DFT results

TlCuCrS<sub>3</sub> in P2<sub>1</sub>/m, #11 | HSE06 | calculated E<sub>g</sub> 0.00 eV
Rh3PtSn4 in Pm | r2SCAN | bare plasma frequency ω<sub>pl</sub> 5.08 eV | square root of the mean-square Fermi velocity 7.28 ×10⁵ m/s | product of resistivity and mean free path 14.5 ×10⁻¹⁶ Ω m² | minimum plasma energy ħω_p 3.27 eV | highest plasma frequency ω<sub>p</sub> in any direction 6.11 eV | resistivity × MFP along the best axis 10.0 ×10⁻¹⁶ Ω m²
AgZnAsO<sub>4</sub> in I-4, #82 | r2SCAN (remark: signs depend on the cell's orientation) | ionic Pockels coefficient r63 2.50 pm/V | ionic Pockels coefficient r13 0.90 pm/V | ionic Pockels coefficient r51 0.25 pm/V | ionic Pockels coefficient r41 0.55 pm/V
Sn4O in Pm-3m | MACE-MPA-0 (machine-learned potential) (remark: without LO-TO splitting) | ω<sub>max</sub>(Γ) 101 cm^-1
La2ZrRh4Ge3 in P-4m2 | r2SCAN | modulus of elasticity in shear 43.5 GPa | elastic modulus 118 GPa | ν 0.36 | crystallographic density D<sub>x</sub> 8.60 g/cm3 | bulk modulus 136 GPa | Ranganathan–Ostoja-Starzewski anisotropy index 0.31
C<sub>22</sub>H<sub>46</sub>N<sub>6</sub>S<sub>2</sub> in P-1, #2 | r2SCAN+rVV10 shifted to the HSE06 gap | zero-frequency electronic refractive index 1.67 | high-frequency dielectric constant ε<sub>∞</sub> 2.79 | optical constant n at 589 nm 1.70 | Δn (long-wavelength limit) 0.115 | birefringence at a wavelength of 589 nm 0.128 | Abbe value 40
Pm<sub>2</sub>YSi<sub>2</sub>(111) surface in P4/mbm, #127 | r2SCAN | electron work function 3.64 eV
CuCdGe<sub>2</sub>As<sub>4</sub> in I-4, #82, ε<sub>biax</sub> = +1.2% in the (001) plane | r2SCAN | E<sub>strained</sub> − E<sub>unstrained</sub> 1.486 meV atom⁻¹ | mean biaxial stress (tension positive) 0.800 GPa
CrCo<sub>5</sub>Al<sub>6</sub> in Cmmm, #65 | r2SCAN | Fermi-level density of states 0.22 per eV per atom
alpha-MnAs in P63/mmc | PET-OMat (a learned potential that was trained on PBE), at its own relaxed structure and not DFT's | volume 16.0 Å^3/atom [experiment: MnAs (Pnma): volume = 16.73 Å³/atom (diffraction)]
P4/mmm MnGa(001) on C2/m Ni3Sn4(001) | r2SCAN+rVV10 | work of separation 3.27 J/m^2 | shortest nearest-neighbor distance across the interface 2.56 Å
CsScSe2 in R-3m | r2SCAN | calculated E<sub>g</sub> 1.69 eV